DFT results

Compound  Space group  System  Method  Remark  Magnetization M [Bohr magnetons per atom]  experimental value
Y2NiAlO6  No. 14  -  r2SCAN+U  -  0.10  -
Mn2Ge3O8  No. 12  -  r2SCAN+U  -  0.00  -
Cu2AlFeS4  No. 82  -  N12  -  0.52  -
CaCoNiGe2  No. 119  -  DFT (PBEsol)  -  0.15  -
Fe2Rh8Zn2SnPb3  No. 139  uniaxially strained by -1.6% along [001]  HSE12s  doubtful: the cells may be in different spin or electronic states, so their differences needn't come from the stated change  0.50  -
Cs3Cu2Cl7  No. 68  -  r2SCAN+rVV10  -  0.00  -
D03 Fe3Ge  -  ε_biax = +3% in the (110) plane  HSE06 hybrid DFT  doubtful: the cells may be in different spin or electronic states, so their differences needn't come from the stated change  2.09  unstrained Fe3Ge (Fm-3m): saturation moment per atom = 1.323 μB (saturation magnetisation)
Ta2Fe3Co  No. 166  120-degree spin ordering  DFT (PBEsol)  -  0.00  -
Ca4C  No. 221  -  r2SCAN meta-GGA  -  0.40  -
Ce5PaN6  No. 12  -  r2SCAN meta-GGA  -  0.00  -
C10H15Cl2CrO  No. 2  -  r2SCAN+rVV10  -  0.03  -
Na2PbMnBr6  No. 146  -  r2SCAN+U+rVV10  -  0.00  -
K2PbVCl6  No. 2  -  r2SCAN+U+rVV10  -  0.00  -
TlBiO2  No. 160  -  rev-vdW-DF2  -  0.00  -
Bi3Te2Se2  No. 166  -  r2SCAN+rVV10  -  0.00  -
CuAuSn  P63/mmc  -  r2SCAN meta-GGA  -  0.00  -
L12 Fe3Pt  Pm-3m  -  DFT-LDA  -  0.00  saturation moment per atom = 2.2 μB (Cu3Au (L1_2) type, ordered, extrapolated to 0 K, magnetization)
MgIn2SnN4  Pmn21  -  r2SCAN meta-GGA  -  0.00  -
CuInAl4S8  R3m  -  r2SCAN meta-GGA  -  0.00  -
Ag2HgSiTe2Se2  No. 5  -  HSEsol  -  0.00  -
Co2OF3  No. 63  -  r2SCAN+U  -  0.17  -
Nb2Co5GaB2  No. 127  -  r2SCAN meta-GGA  -  0.42  -
PdV2O6  No. 2  -  r2SCAN+U  -  0.00  -
MoTeS4  No. 10  -  HSEsol  -  0.33  -